Computed values

Q: What does PBEsol+DMFT give for SrNiGe₂ [Cmcm, orthorhombic]?
A: The electronic specific heat coefficient C_el/T is 5.324 mJ/(mol K²).

As measured, Ti3Ir (Pm-3n) has a Sommerfeld coefficient of 22.48 mJ/(mol K²) (from the heat capacity, on a polycrystal).
Q: What does PBEsol+DMFT give for A15 Ti₃Ir?
A: The electronic specific heat coefficient C_el/T is 18.944 mJ/(mol K²).

Q: What does PBEsol+DMFT give for Zr₈Cu₂GaPd [P422, tetragonal]?
A: The electronic specific heat coefficient C_el/T is 40.21 mJ/(mol K²).

Task: estimate the PBEsol+DMFT result for MoSi2-type Ti₂Pd [I4/mmm, tetragonal].
Answer: electronic specific heat coefficient C_el/T 5.085 mJ/(mol K²)